{"formula": "rocksalt MgSe", "sg": "Fm-3m, cubic", "expt.": "a = 5.46 Å (rock salt, 300 K, X-ray diffraction), density 4.2 g/cm³ (rock salt)", "xc": "r²SCAN", "lattice parameter along the a axis [Å]": 5.464, "density [g/cm³]": 4.205, "mean nearest-neighbour distance [Å]": 2.732, "shortest center-to-vertex distance in the Se coordination polyhedron [Å]": 2.732, "d_max from Se to its first coordination shell [Å]": 2.732}
{"formula": "Mg5ZnO6", "sg": "P-3m1", "xc": "r²SCAN", "lattice parameter along the a axis [Å]": 2.977, "c-axis lattice parameter [Å]": 14.57, "density [g/cm³]": 4.200, "mean nearest-neighbour distance [Å]": 2.099, "shortest center-to-vertex distance in the O coordination polyhedron [Å]": 2.087, "d_max from O to its first coordination shell [Å]": 2.134}
{"formula": "o-LiBH4", "xc": "PBEsol", "lattice parameter along the a axis [Å]": 7.130, "c-axis lattice parameter [Å]": 6.531}
{"formula": "D022 TaPd3", "sg": "I4/mmm, tetragonal", "expt.": "a = 3.89 Å (TiAl3 type (DO22))", "xc": "r²SCAN", "lattice parameter along the a axis [Å]": 3.895, "c-axis lattice parameter [Å]": 8.004, "density [g/cm³]": 13.68, "mean nearest-neighbour distance [Å]": 2.754}
{"formula": "MgO8Cl2", "sg": "P21/c, monoclinic", "case": "I on the Cl site, 1/8 substitution", "xc": "r²SCAN", "lattice parameter along the a axis [Å]": 4.934, "cell parameter along the b axis [Å]": 8.559, "c-axis lattice parameter [Å]": 7.972, "average distance from the dopant site to its 4 nearest neighbors [Å]": 1.766, "relative change in volume per atom [%]": 3.423}
{"formula": "corundum-type Co4Nb2O9", "expt.": "a = 5.174, c = 14.146 Å (297 K, diffraction)", "xc": "r²SCAN+rVV10", "lattice parameter along the a axis [Å]": 5.123, "c-axis lattice parameter [Å]": 14.053}
{"formula": "ottemannite Sn2S3", "sg": "Pnma, orthorhombic", "expt.": "a = 8.878, b = 3.751, c = 14.02 Å (diffraction, on the paper's own axes)", "xc": "MS2", "lattice parameter along the a axis [Å]": 9.041, "cell parameter along the b axis [Å]": 3.793, "c-axis lattice parameter [Å]": 14.122}
{"formula": "Ti2Sn3S6Se4", "sg": "P-1, triclinic", "xc": "r²SCAN+D3(BJ)", "lattice parameter along the a axis [Å]": 3.631, "cell parameter along the b axis [Å]": 7.001, "c-axis lattice parameter [Å]": 14.10}
{"formula": "delafossite AgInO2", "sg": "R-3m", "expt.": "a = 3.277, c = 18.887 Å (3-layer polytype, powder XRD)", "xc": "BEEF-vdW", "lattice parameter along the a axis [Å]": 3.352, "c-axis lattice parameter [Å]": 19.266}
{"formula": "Ti4AgIn3", "sg": "Fmmm, orthorhombic", "case": "Cd on the In site (next to 4 Ag and 8 Ti), 1/12 substitution", "xc": "r²SCAN", "lattice parameter along the a axis [Å]": 5.875, "cell parameter along the b axis [Å]": 5.877, "c-axis lattice parameter [Å]": 17.02, "average distance from the dopant site to its 12 nearest neighbors [Å]": 2.947, "relative change in volume per atom [%]": -0.200}
{"formula": "Al3B5N5P3", "sg": "P1, triclinic", "xc": "HSE06+D3", "lattice parameter along the a axis [Å]": 22.95, "cell parameter along the b axis [Å]": 3.006, "c-axis lattice parameter [Å]": 5.056}
{"formula": "Fe4IrCoSi2", "sg": "P-4m2", "xc": "r²SCAN", "lattice parameter along the a axis [Å]": 4.005, "c-axis lattice parameter [Å]": 5.735}
{"formula": "NaYO2", "sg": "P63/mmc, hexagonal", "case": "-1% [11-20] uniaxial strain", "xc": "r²SCAN", "lattice parameter along the a axis [Å]": 3.390, "c-axis lattice parameter [Å]": 11.27, "density [g/cm³]": 4.289, "mean nearest-neighbour distance [Å]": 2.341, "shortest center-to-vertex distance in the O coordination polyhedron [Å]": 2.277, "d_max from O to its first coordination shell [Å]": 2.572}
{"formula": "YPdAuIn", "sg": "F-43m, cubic", "xc": "r²SCAN", "lattice parameter along the a axis [Å]": 6.852, "density [g/cm³]": 10.47, "mean nearest-neighbour distance [Å]": 2.967, "min. internuclear distance [Å]": 2.967}
{"formula": "S", "sg": "C2/c, monoclinic", "expt.": "a = 12.533, b = 10.275 Å (single crystal, 163 K, single-crystal X-ray diffraction, on the paper's own axes), density 2.103 g/cm³ (S10, 163 K)", "xc": "HSE06+D3", "lattice parameter along the a axis [Å]": 5.585, "cell parameter along the b axis [Å]": 8.135, "c-axis lattice parameter [Å]": 5.390, "density [g/cm³]": 1.968, "mean nearest-neighbour distance [Å]": 1.970, "β angle of the conventional unit cell [°]": 117.9}
{"formula": "AcSCl", "sg": "F-43m, cubic", "case": "(111) in-plane biaxial strain of +1%", "xc": "r²SCAN", "lattice parameter along the a axis [Å]": 7.080, "density [g/cm³]": 5.515, "mean nearest-neighbour distance [Å]": 3.039, "shortest center-to-vertex distance in the Cl coordination polyhedron [Å]": 3.047, "d_max from Cl to its first coordination shell [Å]": 3.072, "strain perpendicular to the (111) plane [%]": -1.145}